First-principles data

HSE06 + spin-orbit coupling predicts that the MgTe$_{0.1875}$S$_{0.8125}$/MgSe$_{0.5}$S$_{0.5}$ interface grown on InP(001) has a ΔE$_c$ (MgSe0.5S0.5 relative to MgTe0.1875S0.8125) of -0.090 eV, a ΔE$_v$ (MgTe0.1875S0.8125 relative to MgSe0.5S0.5) of 0.603 eV, a calculated band gap of MgTe0.1875S0.8125 of 3.276 eV and a calculated band gap of MgSe0.5S0.5 of 3.788 eV.
r²SCAN predicts that Y$_4$SnS$_2$ in Cmcm has a K$_0$ of 78 GPa.
r²SCAN gives Mo$_3$CrB$_4$ in Imm2 a shear modulus G of 214 GPa, an elastic modulus of 516 GPa, a Poisson's ratio of 0.21, a density of 8.02 g/cm3, a K of 293 GPa and an A^U of 0.06.
r²SCAN predicts that Hf2ZnSi2 in C2/m has a free-carrier plasma frequency of 2.25 eV, a r.m.s. Fermi speed of 3.56 ×10⁵ m/s, a bulk resistivity × electron mean free path of 41.0 ×10⁻¹⁶ Ω m², a minimum plasma frequency of 1.99 eV, a largest principal plasma frequency of 2.42 eV and a product of bulk resistivity and mean free path (ρ$_{0λ}$) along the optimal axis of 37.9 ×10⁻¹⁶ Ω m².
r²SCAN+rVV10 predicts that RbGd$_2$Ag$_3$Te$_5$ in Cmcm has an average volume per atom of 30.4 Å3/atom. When it is measured, the volume is 30.57 Å³/atom (293 K, diffraction).
HSE predicts that Ga$_3$As$_2$Sb in Cmc2$_1$ has a calculated E$_g$ of 0.85 eV.
r²SCAN predicts that CaMgCu in P2$_1$/c has a Re(ε) at 633 nm of -16 and an ε″(633 nm) of 8.6.
r²SCAN+rVV10 gives a film of AlInAs$_2$(100) (P$\bar{4}$m2) [zincblende (110)] on GaAs(110) (F$\bar{4}$3m) an interface separation energy of 1.78 J/m², a minimum interfacial distance of 2.43 Å and an interfacial dipole energy of 0.0137 eV.
r²SCAN+rVV10 predicts that a film of Bi$_2$Se$_3$(0001) (R$\bar{3}$m) on KH(110) (Fm$\bar{3}$m) has an interface separation energy of 0.26 J/m², a minimum interfacial distance of 3.14 Å and an interfacial dipole energy of 1.28 eV.
r²SCAN+U gives mottramite (lead copper vanadate hydroxide) a magnetization M of 0.00 Bohr magnetons per atom.
r²SCAN+rVV10 predicts that Ag$_2$CdSnSe$_4$ in Pm has a mean Bader effective charge Q$_B$ of Ag of 0.33 e, a mean Bader effective charge Q$_B$ of Cd of 0.79 e, a mean Bader effective charge Q$_B$ of Sn of 1.24 e and a mean Bader effective charge Q$_B$ of Se of -0.67 e.
r²SCAN+rVV10 predicts that a SrCa$_2$P$_2$(10$\bar{1}$1) slab in P$\bar{3}$m1 (Ca termination above P, from the bulk band edges) has a conduction band minimum below the vacuum level of 1.49 eV.